First-principles data

formula  space group  case  experiment  theory  remark  calculated band gap [eV]
BaPtTeO6  P312  -  -  DFT-HSE06  -  3.96
Ga2GeTe  No. 122  +3% biaxial strain in the (001) plane  -  optPBE-vdW  -  0.00
Ba3Sc2F12  No. 127  -  -  DFT-HSE06  -  8.61
AlAsS4  No. 16  -  -  DFT-HSE06  -  2.97
K3AgNi2F9  No. 12  -  -  r²SCAN+U  -  0.64
pseudo-hollandite RbCr5Se8  -  -  -  DFT-HSE06  -  0.92
vacancy-ordered double perovskite Rb2SnCl6  Fm-3m  -1% uniaxial strain along [001]  unstrained Rb2SnCl6 (Fm-3m): optical gap 4.42 eV (powder, diffuse reflectance)  DFT-PBEsol  -  2.42
Tl2HfI5Cl  I4mm  -  -  DFT-HSE06  -  2.51
Ba5In4Te4S7  Imm2  on the r2SCAN+rVV10 structure  band gap 2.13 eV (optical absorption edge)  r²SCAN0  -  2.97
(100) Li2MgTiO4 surface  No. 119  8.1 Å film  -  HSEsol  -  4.84
Pb4SnS5  I4/m  (110) surface, 19.7 Å film  bulk Pb0.8Sn0.2S (alloy, Pnma): band gap 1.22 eV (295 K, diffuse reflectance)  DFT-HSE06  -  0.89
Sn5SSe3Te  No. 160  -0.75% uniaxial strain along [0001]  -  DFT-HSE06  doubtful: the k-points may have missed a band edge, or a crossing of bands  0.34